- ScAg4 [#87]: PBE bulk modulus B 92 GPa
- TlBiS2 [#166], external pressure of 4 GPa: PET-OMAD-S (machine-learned potential) bulk modulus B 63 GPa [experiment: TlBiS2 (R-3m): bulk modulus = 37.65 GPa (powder, equation of state under pressure)]
- Eu2AlSiO6 [P4/mmm]: r2SCAN bulk modulus B 221 GPa
- epsilon-ZrH2 [#139]: PET-OMAD-S (machine-learned potential) bulk modulus B 128 GPa [experiment: bulk modulus = 119 GPa (body-centred tetragonal, powder, synchrotron X-ray diffraction in diamond anvil cell)]
- matlockite (PbFCl) [#129]: PET-OMAD-S (machine-learned potential) bulk modulus B 54 GPa
- Li2Ga7 [#160]: r2SCAN bulk modulus B 55 GPa
- Eu2I3Br [Pmc21]: r²SCAN+rVV10 bulk modulus B 27 GPa
- ScN [P63mc], on the lattice of InN: PBEsol bulk modulus B 101 GPa [experiment: ScN (Fm-3m): bulk modulus = 221 GPa (powder, synchrotron XRD in a diamond anvil cell to 53.9 GPa)]
- B1 NaI, external pressure of 0.5 GPa: PBEsol bulk modulus B 20 GPa [experiment: NaI (Fm-3m) at ambient pressure: bulk modulus = 16.1 GPa (295 K, average of room-temperature measurements in Landolt-Börnstein)]
- MgSiO3 [#155]: MACE-MPA-0 (machine-learned potential) bulk modulus B 205 GPa [experiment: MgSiO3 (bridgmanite, Pnma): bulk modulus = 246.4 GPa (adiabatic)]
- TlYTe2 [#166]: PBEsol bulk modulus B 36 GPa
- CaRuAl2 [#63]: r2SCAN bulk modulus B 55 GPa
- GaBP2 [#115]: PBEsol bulk modulus B 117 GPa
- Pa3NbS4 [#221]: r2SCAN bulk modulus B 135 GPa
- OsSi [#221]: PBEsol bulk modulus B 318 GPa
- GaN: PET-OMAD-S (machine-learned potential) bulk modulus B 182 GPa [experiment: bulk modulus = 210 GPa (isotropic average of measured elastic constants)]
- NbMo3 [Fm-3m]: PBEsol bulk modulus B 257 GPa
- Al4SnSiO10 [#38]: MACE-MPA-0 (machine-learned potential) bulk modulus B 195 GPa
- NiCuAl [P-3m1]: r2SCAN bulk modulus B 168 GPa
- Sc4Bi3Sb [#221]: PBEsol bulk modulus B 66 GPa
- α-Ta2C, external pressure of 9 GPa: PBEsol bulk modulus B 311 GPa
- monoclinic FeAsO4: r²SCAN+U bulk modulus B 82 GPa
- HgB2O3 [#2]: r²SCAN+rVV10 bulk modulus B 41 GPa
- TaMoW2 [#123]: r2SCAN bulk modulus B 279 GPa
- Cr3MnB2 [#42]: r2SCAN bulk modulus B 228 GPa
- Pb3Se2Te [#164]: PBEsol bulk modulus B 50 GPa
- ReNi2Os [#63]: r2SCAN bulk modulus B 320 GPa
- InGaP2 [#123]: PBEsol bulk modulus B 89 GPa
- Ba3PBr3 [#65]: r2SCAN bulk modulus B 24 GPa
- Nb2Re [#164], NM calculation: r2SCAN bulk modulus B 243 GPa
- beta-Li3N: PBEsol bulk modulus B 69 GPa
- B2 ZrRu [#221]: PET-MAD-S 1.6 (machine-learned potential) bulk modulus B 141 GPa